The measured ionization potential of sulfur is 1000 kJ/mol. In the gas phase, samarium has an ionization potential of 545 kJ/mol as a free atom. The element thallium has an ionization potential of 589 kJ/mol. The ionization potential of the polonium atom is 812 kJ/mol.